First-principles data

PtTe2Br (space group C2/m) was studied in r2SCAN+rVV10, where its shortest Pt–Te bond length equals 2.68 Å and its shortest Te–Br bond length equals 3.31 Å.

rhombohedral Ba3NaNbO6 (space group R-3c) was studied in r2SCAN, where its mass density equals 5.68 g/cm³, its energy relative to the most stable decomposition products equals -51 meV atom⁻¹ and its E_coh per atom equals 5.71 eV/atom.

Fe2BP3O12 (space group P63/m) was studied in r2SCAN+U, where its band gap pressure coefficient equals 16.6 meV/GPa, its theoretical volumetric deformation potential of the energy gap equals -1.22 eV, its theoretical direct band gap deformation potential ∂Eg,dir/∂ln V equals -1.27 eV, its relative change in magnetic moment per unit volumetric strain, (dM/M)/(dV/V) equals 0.02 and its bulk modulus B equals 73.1 GPa.

Within r2SCAN+SOC, holes in MgZn3Te4 (space group I-42m) is found to have a thermoelectric power (TEP) at 600 K with doping of 1e+18 per cubic centimetre of 573 μV K⁻¹, a thermoelectric power (TEP) at 600 K with doping of 1e+19 per cubic centimetre of 376 μV K⁻¹, a thermoelectric power (TEP) at 600 K with doping of 1e+20 per cubic centimetre of 190 μV K⁻¹ and a thermoelectric power (TEP) at 600 K with doping of 1e+21 per cubic centimetre of 66 μV K⁻¹.

tetragonal FePt6Y (space group P4/mmm) was studied in r2SCAN, where its Fe spin moment magnitude (with SOC) equals 3.62 μB and its spin contribution to the total magnetic moment with SOC equals 4.99 μB per formula unit.

orthorhombic CsNaO3Ti (space group Cmcm) was studied in r2SCAN, where its number of electrons in occupied 5p states per Cs atom equals 5.9, its normalized first moment of the occupied Cs 5p projected density of states about the VBM equals -6.80 eV, its number of electrons in occupied 3d states per Ti atom equals 2.1, its normalized first moment of the occupied Ti 3d projected density of states about the VBM equals -2.24 eV, its number of electrons in occupied 2p states per O atom equals 5.0 and its normalized first moment of the occupied O 2p projected density of states about the VBM equals -1.51 eV.

C on N's site next to interstitial H in wurtzite AlN (space group P63mc) was studied in r2SCAN, where its binding energy (C(N)× + H(i)• → (C(N)-H(i))•, positive means attraction) equals 0.95 eV, its binding energy (C(N)′ + H(i)• → (C(N)-H(i))×, positive means attraction) equals 2.10 eV and its binding energy (C(N)′ + H(i)′ → (C(N)-H(i))′′, positive means attraction) equals -0.46 eV.

Cs2TlBr5 (space group Pnma) was studied in r2SCAN+rVV10, where its shortest Tl–Br bond length equals 2.57 Å and its shortest Cs–Br bond length equals 3.56 Å.

orthorhombic gadolinium copper oxide (Gd2CuO4) (space group Cmce) was studied in r2SCAN and HSE06, where its low-frequency dielectric constant equals 16. Experimentally, Gd2CuO4 (I4/mmm) has a static permittivity of 13.5 (single crystal, in the basal plane, 300 K, infrared reflectance).

Within r2SCAN, monoclinic Cu2Ga4La3 (space group Cm) is found to have a single-crystal elastic constant C44 of 47.7 GPa, a single-crystal elastic constant C55 of 25.2 GPa, a single-crystal elastic constant C66 of 43.8 GPa, a single-crystal elastic constant C15 of 2.8 GPa, a single-crystal elastic constant C25 of -4.3 GPa and a single-crystal elastic constant C35 of -3.7 GPa.

Pt2HfO6 (space group P-31m) was studied in r2SCAN, where its bulk modulus B0 equals 230 GPa.

Within r2SCAN, tetragonal AuGa6Y (space group P4/mmm) is found to have a worst-axis ρ0λ of 38.7 ×10⁻¹⁶ Ω m².

Cu at the Rh position in tetragonal PdRh2 (space group I4/mmm) (1-in-18 replacement) was studied in r2SCAN+rVV10, where its mean density of states in a window of roughly ±0.4 eV centred on EF equals 1.517 states/eV per atom.

Within PBEsol, MoMnBr5 (space group C2/c) (remark: doubtful) is found to have a mh* (harmonic average over directions) of 1.785 m0.

tetragonal Al2Y3 (space group P4_2/mnm) was studied in r2SCAN, where its average linear thermal expansion coefficient at 300 K equals 11.3 ppm/°C, its linear thermal expansivity α averaged over the range 300–1000 K equals 11.9 ppm/°C, its fully quasi-harmonic thermal expansion coefficient at 300 K equals 11.9 ppm/°C, its electronic contribution to the CTE equals 0.1 ppm/°C, its average Gruneisen parameter at 300 K equals 1.34 and its thermal pressure coefficient γV at 300 K equals 2.1 MPa/K.

Within r2SCAN, orthorhombic Ga2Pt5Y (space group Immm) is found to have a single-crystal elastic constant C44 of 46.1 GPa, a single-crystal elastic constant C55 of 88.2 GPa and a single-crystal elastic constant C66 of 47.6 GPa.

trigonal AsB3GaN3 (space group P3m1) was studied in PBEsol, where its lowest zone-center optical phonon frequency (negative if imaginary) equals 108.0 1/cm.

monoclinic Cl6Pb2Pt (space group P2_1/c) was studied in r2SCAN+rVV10, where its number of electrons in occupied 6s states per Pb atom equals 2.0, its normalized first moment of the occupied Pb 6s projected density of states about the VBM equals -6.80 eV, its number of electrons in occupied 6p states per Pb atom equals 1.2, its number of electrons in occupied 5d states per Pt atom equals 8.6, its normalized first moment of the occupied Pt 5d projected density of states about the VBM equals -1.85 eV and its number of electrons in occupied 3p states per Cl atom equals 5.4.

Within r2SCAN+rVV10 with HSE06 band edges, a cubic CeO2(111)/α-Bi2Ti4O11(201) heterostructure is found to have a valence-band edge of the film above that of the substrate of 0.0650 eV and a conduction-band edge of the film above that of the substrate of -0.0144 eV.

cubic Al3InP4 (space group P-43m) (carriers: holes) was studied in a model fitted to full electron-phonon transport (PBEsol, on bands fitted to HSE06's, with spin-orbit coupling), where its maximum p-type power factor (direction-averaged, from a model fitted to full matrix elements) equals 22 μW/(cm K²).

A Dy vacancy defect in orthorhombic Dy2OS2 (space group Pnma) (4c site (0.16, 0.25, 0.76)) was studied in r2SCAN with HSE06 band edges (remark: further charges may be stable; 4f levels left out), where its (+3/+1) CTL above the VBM equals 0.48 eV, its (+3/+1) CTL below the CBM equals 2.65 eV, its (+1/−3) CTL above the VBM equals 1.17 eV and its (+1/−3) CTL below the CBM equals 1.96 eV.

orthorhombic CsLiNpO3 (space group Cmcm) was studied in r2SCAN shifted to the HSE06 gap, where its a-axis refractive index at 589 nm equals 2.23, its refractive index along the b axis at 589 nm equals 1.83 and its n (E ∥ c, λ = 589 nm) equals 1.97.

Within r2SCAN, tetragonal Ca2NiPd3Sb4 (space group P-4m2) is found to have a shortest Pd–Sb bond length of 2.60 Å, a shortest Ni–Sb bond length of 2.62 Å and a shortest Ca–Ni bond length of 3.37 Å.

inverse perovskite AlNTi3 was studied in r2SCAN, where its perceptual lightness L* equals 78, its a* value equals -6, its b* coordinate in CIELAB colour space equals 1 and its metric chroma C*ab equals 6.

Within r2SCAN, monoclinic GeS2Sr (space group Pm) (calculated at 300 K) is found to have a median free path of the heat carriers of 16 nm, a median group velocity of heat-carrying phonons of 2.5 km/s and a median phonon lifetime (heat-carrying modes) of 5.8 ps.

Within r2SCAN and r2SCAN+rVV10, Se (space group C2221) (remark: signs depend on the cell's orientation) is found to have an ionic Pockels coefficient r63 of -0.60 pm/V, an ionic Pockels coefficient r41 of -0.49 pm/V and an ionic Pockels coefficient r52 of -0.67 pm/V.

Within PBEsol, with HSE06's band energies, cubic magnesium monosulfide (MgS) (space group F-43m) is found to have a τm (holes) of 8 fs, a μp along the axis of maximum hole mobility, from full matrix elements of 8 cm²/(V s), an abs(S) at nh = 10¹⁸ cm⁻³ (same model) of 630 μV K⁻¹, a hole DOS effective mass from the HSE06 band structure of 3.52 m0, a μ(m*_DOS/m0)^(3/2) for electrons of 34 cm²/(V s) and a weighted hole mobility μ(m*_DOS/me)^(3/2) of 55 cm²/(V s).

monoclinic selenium monosulfide (SeS) (space group C2) was studied in r2SCAN+rVV10, where its K/G equals 1.70, its speed of sound (longitudinal) equals 2.39 km/s, its transverse wave speed cT equals 1.37 km/s, its average sound speed v_avg equals 1.52 km/s, its Debye temperature θD equals 151 K and its amorphous limit of the lattice thermal conductivity equals 0.32 W/(m·K).

Np2Ir3Zn (space group R-3m) was studied in r2SCAN, where its Np spin moment magnitude (with SOC) equals 3.31 μB, its Ir spin moment magnitude (with SOC) equals 0.24 μB and its spin contribution to the total magnetic moment with SOC equals 6.78 μB per formula unit.

tetragonal Ir2Mg9Sr (space group I4_1/amd) was studied in r2SCAN, where its reflectance at 450 nm equals 64 %, its reflectance at 550 nm equals 64 %, its reflectance at 633 nm equals 64 % and its reflectance at 650 nm equals 64 %.

tetragonal lithium gallium disulfide (LiGaS2) (space group I-42d) (cell parameters taken from LiAlS2) was studied in r2SCAN, where its lowest zone-center optical phonon frequency (negative if imaginary) equals 122.0 1/cm, its ε∞ (isotropic average) equals 4.579, its direction-averaged n(0) equals 2.140 and its birefringence (ne − no) equals 0.058.

Within r2SCAN+rVV10 with HSE06 band edges, a rhombohedral CuRhO2(10-14)/chalcopyrite AgAlTe2(101) heterostructure is found to have a valence-band edge of the film above that of the substrate of -0.788 eV and a conduction-band edge of the film above that of the substrate of -0.459 eV.